DFT results

According to HSE06, Zr2WN3 (P-3m1) has a computed bandgap energy of 0.00 eV.
According to PBEsol+DMFT, MAX-phase Ti2GaN (uniaxially strained by +0.75% along [0001]) has a computed bandgap energy of 0.00 eV.
According to HSE06, Sr5OSe4 (I4) has a computed bandgap energy of 3.30 eV.
According to r²SCAN+rVV10, ε-Ni3N (+2% (10-10) biaxial strain) has a computed bandgap energy of 0.00 eV.
According to HSE06, K2MoH7 (C2/c) has a computed bandgap energy of 1.76 eV.
At the HSE06 level, CsCaYBr6 (P-31c) shows a computed bandgap energy of 5.89 eV.
According to sX-LDA, K4Na2AsBi (P-6m2) has a computed bandgap energy of 0.15 eV.
According to WC, the (110) surface of Pb3S2I2 (C2/m) (12.3 Å film) has a computed bandgap energy of 1.78 eV.
According to HSE06, CaH2Br2 (P-1) has a computed bandgap energy of 6.11 eV.
At the GW (G0W0@r²SCAN) level, BaSrNF (R3m) shows a computed bandgap energy of 2.94 eV.
According to HSE06, a random alloy of La0.9Y0.1NbO4 (C2/c) has a computed bandgap energy of 5.35 eV.
At the HSE06 level, KH2AsO4 (I-42d) shows a computed bandgap energy of 6.35 eV.
Experiment gives CrSBr (Pmmn) a band gap of 1.54 eV (FeOCl-type layered, scanning tunnelling spectroscopy). According to HSE06, CrSBr (Pmmn) has a computed bandgap energy of 1.78 eV.
When La2O3 (P-3m1) is measured, the band gap is 6.0 eV (approximate). At the DD-r²SCANH with spin-orbit coupling level, hexagonal La2O3 (P-3m1) shows a computed bandgap energy of 6.04 eV.
At the HSE06 level, KZrS2F (P21/m) shows a computed bandgap energy of 2.58 eV.
At the PBEsol level, Rb2NaCaF6 (Fm-3m) (at 9 gigapascals) (remark: doubtful: a missing or small moment may come from starting with too little spin, or none) shows a computed bandgap energy of 0.00 eV.